tetragonal Co-Fe-Al compound Co2FeAl (P4/mmm); r2SCAN+rVV10; magnetic moment 1.25 μ_B/atom; vs experiment: Co2FeAl (Fm-3m): saturation moment per atom = 1.35 μB (polycrystal, 4.2 K, SQUID magnetometry)
NaTlFe2S4 (C2); DFT-r2SCAN (remark: doubtful: it relaxed to a cell whose proportions differ from the given one's by over 8%); theoretical minimum direct band gap 1.404 eV
trigonal Au7P10I (P-31m), at T = 600 K; DFT-r2SCAN; median free path of the heat carriers 7.8 nm; median v_g of heat-carrying phonons 1.7 km/s; thermal-conductivity-weighted median phonon lifetime 5.0 ps
monoclinic Ca2NbN3 (calcium niobium nitride) (C2/c); DFT-r2SCAN; ratio of bulk modulus to shear modulus 1.36; v_l 7.44 km/s; transverse elastic wave velocity v_t 4.53 km/s; average sound velocity 5.01 km/s; Debye temperature (Θ_D) 623 K; minimum lattice thermal conductivity 1.6 W/mK
tetragonal Co-Ga compound Co3Ga (I4/mmm); DFT-r2SCAN; hyperbolic spectral bandwidth Δ(ħω) 0.00 eV; avg. Im ε_inter for λ from 800 to 2500 nm 33
MgSO4 (Pnma); DFT-r2SCAN; electric field gradient (EFG) V_zz at magnesium nuclei 1.39 ×10²¹ V/m²; EFG asymmetry parameter η at the Mg site 0.94; size of the Mg NMR quadrupolar coupling C_Q 6.68 MHz; highest Mg NQR frequency 1.78 MHz; electric field gradient (EFG) V_zz at sulfur nuclei -1.57 ×10²¹ V/m²; EFG asymmetry parameter η at the S site 0.30; vs experiment: MgSO4 (Cmcm): field gradient asymmetry = 0.91 (for S, by solid-state NMR)
cubic LaNi2 (111)/bcc W (111) junction; r2SCAN+rVV10; interfacial work of separation 3.39 J/m²; shortest interfacial contact distance 2.57 Å; contact potential difference (CPD) -1.53 eV
triclinic C12H12N2Te2 (P-1), +2.4% axial strain in the [001] direction; r2SCAN+D3(BJ); maximum first-shell H–neighbour separation r_max 1.094 Å
monoclinic RbHB2P2O9 (P2_1/c), at T = 600 K; DFT-r2SCAN; phonon thermal conductivity (κ_ph) 1.3 W/mK; lattice thermal conductivity κ_l in the absence of isotopic disorder 1.3 W/mK; κ_ph with boundary scattering for 100 nm grains 1.3 W/mK; lattice component of thermal diffusivity 0.48 mm²/s; volumetric heat capacity at constant volume 2.73 MJ/(m³ K); specific-heat-weighted anharmonic phonon linewidth in percent of frequency 6.8
ZnRuTaO6 (P42nm); r2SCAN and HSE06; stiffness matrix element C11 252 GPa; stiffness matrix element C12 183 GPa; stiffness matrix element C13 155 GPa; stiffness matrix element C33 395 GPa; stiffness matrix element C44 85.7 GPa; stiffness matrix element C66 177 GPa
triclinic MnZnP2O7 (P-1); r2SCAN+U shifted to the HSE06 gap; static refractive index n(0) 1.68; high-frequency dielectric constant 2.83; refractive index at 589 nm 1.70; Δn(λ → ∞) 0.028; 589 nm birefringence 0.029; V-number 67
orthorhombic YZnTe2 (yttrium zinc telluride) (Amm2); r2SCAN+rVV10; closest Zn–Te contact distance 2.67 Å; closest Y–Te contact distance 3.09 Å
Cd2SnSiP4 (I-4); DFT-r2SCAN (remark: signs depend on the cell's orientation); SHG coefficient d14 94.0 pm/V; SHG coefficient d31 -23.8 pm/V
Ca3Ni7B2 (R-3m); DFT-r2SCAN; rate of change of the top mode's frequency with pressure 5.9 cm-1/GPa; γ_i of the highest-frequency mode 1.09; minimum mode Grüneisen parameter for frequencies at or above 50 cm-1 0.38; bulk modulus (K) 114 GPa
tetragonal Ti-Ru-Cu compound Ti3RuCu2 (P4/mmm); DFT-r2SCAN; a 3.073 Å; lattice constant c 9.134 Å
cubic niobium diarsenide (NbAs2) (Pa-3); revTPSS (remark: doubtful: it includes the strain energy of another functional's geometry); ΔE relative to C2/m 805.7 meV per atom
TiPtSi (F-43m); r2SCAN+rVV10; volumetric mass density 8.97 g/cm3; energy relative to competing phases 35 meV per atom; atomization energy per atom 6.32 eV atom⁻¹
monoclinic Y-Au-Al compound Y3Au4Al7 (C2/m); DFT-r2SCAN (remark: metallic, and in good metals electrons carry most of the heat); ratio of bulk modulus to shear modulus 1.74; v_l 4.95 km/s; transverse elastic wave velocity v_t 2.82 km/s; average sound velocity 3.14 km/s; Debye temperature (Θ_D) 350 K; minimum lattice thermal conductivity 0.83 W/mK
monoclinic Cs3Sc2NpSe6 (cesium scandium neptunium selenide) (C2/m); r2SCAN+rVV10; average QTAIM charge of Cs 0.76 e; average QTAIM charge of Sc 1.82 e; average QTAIM charge of Np 1.81 e; average QTAIM charge of Se -1.29 e
triclinic AgBi3O10P2 (P1); r2SCAN with HSE06 band edges; Fermi-level limit for hole doping measured upward from the top of the valence band 1.29 eV; n-type pinning energy below the conduction band minimum 1.97 eV
tetragonal Li2AcInO4 (lithium actinium indium oxide) (I-42m); r2SCAN shifted to the HSE06 gap; refractive index at 589 nm (E ⊥ c) 1.94; refractive index n_c at 589 nm 1.99
Cd3HgTe4 (Pmm2); evGW0@r2SCAN; theoretical minimum direct band gap 1.025 eV; vs experiment: Cd0.75Hg0.25Te (alloy, F-43m): optical gap = 1.03 eV (film, electrodeposited, annealed at 300 C, optical absorption)
wurtz-stannite Cu2ZnSiS4 (010)/rhombohedral Bi2Se3 (0001); r2SCAN+rVV10 with HSE06 band edges; E_v(Cu2ZnSiS4) - E_v(Bi2Se3) 0.0382 eV; E_c(Cu2ZnSiS4) - E_c(Bi2Se3) 2.52 eV
monoclinic Mg2VWO6 (magnesium vanadium tungsten oxide) (P2_1/c); DFT-HSE06; theoretical minimum direct band gap 1.53 eV